Computed values

DFT (r2SCAN) run on zircon-type VYbO₄, (110)-oriented surface, terminated by half a layer of O over half a layer of YbV, half a layer of O and 2 O finished: vertical relaxation of surface oxygen (negative towards the centre of the slab) = 0.05 angstrom
DFT (r2SCAN) run on tetragonal IrRhNi (#107) finished: unscreened Drude plasma frequency ħω_p = 7.60 eV, smallest principal Drude plasma energy ħω_p = 7.45 eV, lowest plasmon energy = 23.72 eV, quasi-static Q_LSPR (−ε1/ε2) at 633 nm = 0.91, solar absorptance at zero transmittance = 20 %, luminous transmittance of a 10 nm thick film = 11 %
r²SCAN+U and HSE06 run on rhombohedral TiSc₂MnO₆ (#146) (remark: signs depend on the cell's orientation) finished: piezoelectric stress coefficient e11 = -0.30 C/m², piezoelectric stress coefficient e14 = 0.20 C/m², piezoelectric stress coefficient e15 = -0.59 C/m², piezoelectric stress coefficient e22 = -0.14 C/m², piezoelectric stress coefficient e31 = -0.79 C/m², piezoelectric stress coefficient e33 = -1.22 C/m²
r²SCAN+rVV10 run on Cs2PaOBr5 (I4mm) finished: number of electrons in occupied 5p states per Cs atom = 6.0, VBM-referenced center of mass of the occupied Cs 5p partial DOS = -6.51 eV, number of electrons in occupied 6d states per Pa atom = 1.9, VBM-referenced center of mass of the occupied Pa 6d partial DOS = -2.22 eV, number of electrons in occupied 5f states per Pa atom = 1.6, VBM-referenced center of mass of the occupied Pa 5f partial DOS = -1.14 eV
r²SCAN+D3(BJ) run on γ-GaSe, +1% uniaxial strain along [1-100] finished: calculated direct band gap = 1.363 eV; vs expt.: unstrained GaSe (R3m): band gap = 2.1 eV (Photoluminescence)
DFT (r2SCAN) run on orthorhombic Li₂GeO₃ (#36) finished: ΔHf = -2.1 eV/atom
hybrid DFT (HSE06) run on ferroelectric orthorhombic HfO₂, substitutional N impurity at the O site, site 4a at 0.13 0.43 0.36 (remark: further charges may be stable) finished: E(0/−) - E_VBM = 2.29 eV, E_CBM - E(0/−) = 3.79 eV
Meep, on r²SCAN+rVV10 run on orthorhombic NiBiTe (#31) finished: wire grid polarizer contrast ratio at 193 nm = 14.1 dB, 193 nm transmittance as a wire-grid polarizer = 27 %
DFT (r2SCAN) run on amorphous Zr56Hf23La13Si8 oxide (remark: a learned potential made the glass) finished: static dielectric constant = 22.4
DFT (r2SCAN) run on tetragonal UAs₂ (#129) finished: density = 9.80 g/cc
DFT (r2SCAN) run on monoclinic V₂U₂O₁₁ (#14) finished: mean Bader atomic volume of uranium = 15.1 Å3, mean Bader atomic volume of vanadium = 7.8 Å3, mean Bader atomic volume of oxygen = 17.1 Å3
r²SCAN+U run on monoclinic VSbP₂O₈ (#11) finished: energy above the hull (EAH) = 79 meV atom⁻¹, density = 3.86 g/cc, spin-orbit-corrected formation energy per atom = -2.265 eV/atom
DFT (r2SCAN) run on orthorhombic WNb₆Ta (#38) finished: calculated band-gap energy = 0.0 eV
r²SCAN+rVV10 run on monoclinic PbH₃SBr₃ (#8) finished: mean Bader atomic volume of lead = 25.5 Å3, mean Bader atomic volume of hydrogen = 5.0 Å3, mean Bader atomic volume of sulfur = 23.5 Å3, mean Bader atomic volume of bromine = 39.8 Å3
DFT (r2SCAN) run on monoclinic BiAu₂Ag₂ (#12) finished: ħω_p = 5.37 eV, Fermi-surface rms average of vF = 9.55 ×10⁵ m/s, ρλ = 17.4 ×10⁻¹⁶ Ω m², min. plasma freq. = 4.74 eV, max. plasma freq. = 6.04 eV, ρλ product along the best axis = 14.5 ×10⁻¹⁶ Ω m²
r²SCAN + spin-orbit coupling run on rhombohedral Sr₂RbIO₆ (#148) finished: VB spin splitting = 0.00 meV, spin-splitting coefficient αVB = 0.00 eV Å, conduction-band spin splitting = 0.00 meV, linear spin-splitting coefficient of the conduction band = 0.00 eV Å
optPBE-vdW run on monoclinic AlInS₃ (#12), 2D sheet, 2 layers finished: cleaving energy = 0.3 J m-2
r²SCAN+rVV10 run on C18H4F10N2O (P1) finished: average net Bader charge per C atom = 0.55 e, average net Bader charge per H atom = 0.11 e, average net Bader charge per O atom = -1.14 e, average net Bader charge per N atom = -1.26 e, average net Bader charge per F atom = -0.67 e
r²SCAN0 run on beta-CdTeO₃ (#62) finished: a-axis lattice constant = 7.477 angstrom, lattice parameter b = 14.491 angstrom, c-axis lattice parameter = 11.019 angstrom; vs expt.: a = 7.458, b = 14.522, c = 11.046 Å (293 K, diffraction, on the paper's own axes)
r²SCAN+rVV10 run on orthorhombic NpIBr₃ (#51) finished: VBM-referenced center of mass of the occupied Br 4p partial DOS = -2.48 eV
r²SCAN + spin-orbit coupling run on La3AgO6 (P2/m) (remark: The undoped crystal's own electrons and holes change the coefficient by 10 μV/K or more up to 10¹⁸ per cm³ at 900 K, and the second set's often at heavier doping and lower temperature too. Those values hang on the gap, and on giving electrons and holes the same relaxation time. r2SCAN usually makes a gap too narrow. HSE06 gives these bands a gap of 2.47 eV) finished: intrinsic σ/τ along the most conductive axis at 900 K = 0.0032 ×10¹⁸ per Ω m s, relaxation-time-normalized conductivity at 900 K (undoped, second-highest principal value) = 0.0015 ×10¹⁸ per Ω m s, electrical conductivity divided by relaxation time (undoped, third-best conducting axis, 900 K) = 0.00042 ×10¹⁸ per Ω m s
DFT (r2SCAN) run on Hf2Ni2AlBi (I-42d) (remark: signs depend on the cell's orientation) finished: piezoelectric coefficient d14 = -1.0 pC/N, piezoelectric coefficient d36 = -0.1 pC/N
DFT (r2SCAN) run on monoclinic ZnPt₃Pd (#11) finished: unscreened Drude plasma frequency ħω_p = 3.09 eV, smallest principal Drude plasma energy ħω_p = 2.70 eV, quasi-static Q_LSPR (−ε1/ε2) at 633 nm = 0.51, solar absorptance at zero transmittance = 32 %, luminous transmittance of a 10 nm thick film = 21 %, spectral width of the indefinite-permittivity range = 0.00 eV
r²SCAN+rVV10 shifted to the HSE06 gap run on monoclinic MgK₂P₂S₆ (#14) finished: RI at 589 nm (close to the ab-plane normal) = 2.04, refractive index along the b axis at 589 nm = 2.16, refractive index at 589 nm in a direction 8° from the a axis = 2.24